DFT results

Formula; Space group; Case; Functional; Remark; Result; measured
Br3CsMn; P63/mmc; +1% biaxial strain in the (0001) plane; DFT-PBEsol; not the ground state; "largest spin moment on one atom 4.371 μB; magnetocrystalline anisotropy (positive for an easy axis) -0.027 meV/atom; magnetocrystalline anisotropy per volume (positive for an easy axis) -0.136 MJ/m³; orbital moment of the most magnetic element 0.012 μB; energy relative to the unstrained cell 0.557 meV/atom; mean in-plane stress, positive in tension 0.323 GPa"; unstrained Br3CsMn (CsNiCl3 type, P63/mmc): ordered moment = 3.5 μB (for Mn, 4.5 K)
GaInO5Sn; P2/m; -; DFT-r2SCAN; -; "mean Bader basin volume (In) 11.4 Å³; mean Bader basin volume (Ga) 9.0 Å³; mean Bader basin volume (Sn) 10.1 Å³; mean Bader basin volume (O) 14.2 Å³"; -
AuCu3-type LaSn3; -; -; PBEsol + SOC; -; phonon energy below which half of the resistivity at 77 K lies 8.2 meV; -
AsFeSb; P21/c; -; DFT-HSE06; -; calculated band gap 0.00 eV; -
As2BGa; Aem2; -; r²SCAN+rVV10; -; "density 4.313 g/cm³; mean distance to the nearest neighbour 2.048 Å; lattice constant a 7.472 Å; lattice constant b 7.511 Å; lattice constant c 6.322 Å; mean distance from the As site to its first shell of neighbours 1.963 Å"; -
Mo4S5Se2Te; Pm; -; r²SCAN+D3(BJ); -; volume 19.6 Å³ per atom; -
SiS2-type BeI2; -; Cu replacing Be, in equilibrium with the phases into which the crystal would decompose; r²SCAN+rVV10 with HSE06 band edges; -; formation energy with Fermi level in mid gap 1.52 eV; -
Hf2La2O7; P21; neutral La vacancy, site 2a at 0.23 0.45 0.41, La-rich; DFT-r2SCAN; -; "unrelaxed formation energy 15.28 eV; change of net moment 1 μB"; -
AsPdY; P63/mmc; -; DFT-r2SCAN; -; resistivity times mean free path along worst axis 54.6 ×10⁻¹⁶ Ω m²; -
Ta2Cr3Co; R-3m; -; DFT-r2SCAN; -; net moment 0.57 μB per atom; -
Ba3Hg2P4; C2/m; -; r²SCAN+rVV10; -; energy of formation -0.90 eV per atom; -
Cu15Rh2Y2; R-3m; -; DFT-r2SCAN; -; "mean Bader basin volume (Y) 14.8 Å³; mean Bader basin volume (Rh) 16.5 Å³; mean Bader basin volume (Cu) 13.0 Å³"; -
MgHg3O4; C2; -; r²SCAN+rVV10; -; "density 9.86 g/cm³; energy above competing phases 21 meV/atom; cohesive energy 3.00 eV/atom"; -
Y2Ti2O5S2; I4/mmm; -; r²SCAN + SOC; The undoped crystal's own electrons and holes change the coefficient by 10 μV/K or more up to 10¹⁸ per cm³ at 900 K, and the second set's often at heavier doping and lower temperature too. Those values hang on the gap, and on giving electrons and holes the same relaxation time. r2SCAN usually makes a gap too narrow. HSE06 gives these bands a gap of 1.91 eV; "undoped conductivity over relaxation time (600 K) 0.00022 ×10¹⁸ per Ω m s; undoped conductivity over relaxation time (900 K) 0.013 ×10¹⁸ per Ω m s"; -
CdHg3Te4; Amm2; -; SG4; -; lowest optical phonon at the zone centre (negative if imaginary) 17.05 cm⁻¹; -
Pca21 Bi2MoO6(120) on Cm ScAl3N4(010) [wurtzite (11-20)]; -; -; r²SCAN+rVV10 with HSE06 band edges; -; "valence offset (film less substrate) -1.44 eV; conduction offset (film less substrate) -3.44 eV"; -
CaRhSn5; P4/mmm; -; DFT-r2SCAN; -; "electrons per atom (filled shells, Rh 4d) 8.5; band centre from the Fermi level (filled shells, Rh 4d) -2.88 eV; electrons per atom (filled shells, Sn 5s) 1.6; band centre from the Fermi level (filled shells, Sn 5s) -7.24 eV; electrons per atom (filled shells, Sn 5p) 2.6; band centre from the Fermi level (filled shells, Sn 5p) -3.35 eV"; -
Ga3La2Rh4Zn; P-4m2; Li replacing Zn, 1 in 4; DFT-r2SCAN; -; density of states within about 0.4 eV of the Fermi level 0.449 states/eV per atom; -
Nb2Ru3V; P4/mmm; -; DFT-r2SCAN; -; volume 15.0 Å³ per atom; -
cubic antiperovskite ClNa3O; -; n-type carriers; r²SCAN + SOC; -; "Seebeck coefficient at 900 K (doping 1e+18 per cm³) -515 μV/K; Seebeck coefficient at 900 K (doping 1e+19 per cm³) -319 μV/K; Seebeck coefficient at 900 K (doping 1e+20 per cm³) -141 μV/K"; -
B6Nd; Pm-3m; -; MS2; -; energy of formation -0.48 eV per atom; formation enthalpy = -327 kJ/mol (at 298 K)
N8Si6Sr; Imm2; at 600 K; DFT-r2SCAN; -; "cubic forces at classical thermal displacements percent of harmonic 16; four phonon percent of heat carrying phonons scattering 15; tunnelling percent of conductivity 9"; -
NbV4Fe5; P4/mmm; -; DFT-r2SCAN; -; "absorption of a small sphere in water (400 to 700 nm) 11 μm²/μm³; absorption of a small sphere in water (700 to 1350 nm) 5.3 μm²/μm³"; -
Si2Tc3Y; Cmcm; spin-orbit: if heavy; r²SCAN with the coupling to phonons; -; Sommerfeld coefficient γ in r2SCAN, with any correction for spin-orbit coupling 13.28 mJ/(mol K²); -
F4Pt; Fdd2; F self-interstitial; r²SCAN with HSE06 band edges; -; "zero phonon line (hole capture at charge -1) 2.02 eV; relaxation energy (hole capture at charge -1) 0.32 eV; emission peak if radiative (hole capture at charge -1) 1.69 eV"; -
NbRh4Al; F-43m; -; MS-PBEl; -; energy of formation -0.26 eV per atom; -
Ga2NbZn; P4/mmm; -; DFT-r2SCAN; -; "unscreened plasma energy of free electrons 6.06 eV; lowest plasmon 15.82 eV; sunlight absorbed by an opaque piece 43 %; daylight through a 10 nm film 31 %; width of hyperbolic range 0.00 eV; mean interband ε2 from 800 to 2500 nm 22"; -
In2MgN2; R-3m; at 600 K; DFT-r2SCAN; -; "frequency below which heat is carried in 100 nm grains (50%) 94 cm-1; frequency below which heat is carried in 100 nm grains (90%) 172 cm-1"; -
CrFe2Al; P4/mmm; -; DFT (LDA); -; "density of states within about 0.2 eV of the Fermi level 1.203 states/eV per atom; mean Fermi velocity 1.876 10⁵ m/s; largest spin moment on one atom 0.000 μB"; -
Ag2BeSe4Sn; I-42m; Sn-on-Ag antisite defect, in the growth that favours it most; r²SCAN+rVV10 with HSE06 band edges; further charges may be stable; formation energy with Fermi level in mid gap 1.52 eV; -
Al5LiSb4Te2; C2; -; derived from HSE06, and from the study of doping limits (r²SCAN+rVV10, against HSE06's band edges); -; span between the two doping limits 0.54 eV; -
S5SeY5; C2/m; -; DFT-r2SCAN; -; "field gradient Vzz (Se) 1.34 ×10²¹ V/m²; field gradient's asymmetry (Se) 0.28"; -